Simulation summary

According to r²SCAN, Cs2NiO2 (I4/mmm) has a site magnetic moment (max.) of 1.27 μB and a saturation magnetization of 0.00 T. At the r²SCAN level, TmCuGaO4 (R3m) (remark: 4f moments left out; the magnetic order is undecided) shows a site magnetic moment (max.) of 0.67 μB, a saturation magnetization of 0.14 T, an absolute DOS spin polarization at EF of 100 % and an energetic preference for ferromagnetism over the lowest-lying alternative ordering of -1 meV per magnetic atom. According to r²SCAN, δ-titanium hydride (at p = 6 GPa) has a theoretical bandgap energy of 0.00 eV. Experiment gives TiH2 (Fm-3m) at ambient pressure a band gap of 0 eV (metallic, no gap). According to GGA-PBE, AuSn4 (P4/mcc) has a theoretical density of 8.55 g/cm³, an energy relative to competing phases of 58 meV per atom, a cohesion energy of 3.17 eV per atom and an electronic density of states at the Fermi level N(EF) of 0.46 per eV per atom. In experiments on AuSn4 (η, PtSn4 type, Aea2), the density is 9.2 g/cm³. According to r²SCAN, LuBO3 (lutetium borate) (Cmcm) has a theoretical density of 6.65 g/cm³, an energy relative to competing phases of 49 meV per atom and a cohesion energy of 7.09 eV per atom. When LuBO3 (phase not stated) is measured, the density is 6.9 g/cm³. At the r²SCAN+rVV10 level, Sr4OI6 (P63mc) shows a theoretical density of 4.90 g/cm³, an energy relative to competing phases of -27 meV per atom and a cohesion energy of 3.95 eV per atom. Experiment gives it a density of 4.94 g/cm³ (hexagonal, X-ray density). At the B3LYP level, TaO(PO4) (tantalum oxyphosphate) (Cc) shows a total magnetic moment per atom of 0.00 μ_B/atom. At the rev-vdW-DF2 level, Sb2TeSe2 (Cm) shows a volume per atom of 29.4 Å3/atom. Experiment gives Sb2TeSe2 (R3m) a volume of 28.79 Å³/atom (diffraction). According to r²SCAN+rVV10, P2O5 (phosphorus pentoxide) (P321) has a theoretical density of 2.72 g/cm³, an energy relative to competing phases of 77 meV per atom and a cohesion energy of 5.13 eV per atom. In the lab, P4O10 (phase not stated) shows a density of 2300 kg/m³ (298 K) and a cohesive energy of 1612.8 kcal/mol (298 K, crystalline, thermochemical). According to PBE0@PBE, Zr3GeO8 (I-42m) has a theoretical widest band gap in the vicinity of the Fermi level of 6.782 eV and a theoretical energy separation between the highest filled and lowest empty states of 6.782 eV. At the GGA-PBE level, GaAl2As3 (Imm2) shows a theoretical smallest direct gap of 1.191 eV. According to self-consistent phonons (a learned potential corrected by r²SCAN, on DFT's structure as the potential relaxed it when warm), Ca3SbP (Pnma) (temperature: 300) has a SCPH lowest static phonon frequency of the superlattice at room temperature with an interatomic potential corrected to the r2SCAN level of 35 1/cm, a static-limit frequency of the lowest-lying mode that doubles the unit cell, from SCPH at room temperature with a machine-learned potential corrected to the r2SCAN level of 35 1/cm, a static frequency of the lowest Γ-point optical phonon at room temperature from SCPH with an r2SCAN-corrected potential of 44 1/cm, a σ^A (300 K, SCPH, r²SCAN-corrected ML potential) of 0.23, a SCPH volume V at room temperature with an interatomic potential corrected to the r2SCAN level of 31.07 Å3/atom and a vibrational free energy at room temperature from SCPH with an r2SCAN-corrected potential of -29.9 meV per atom.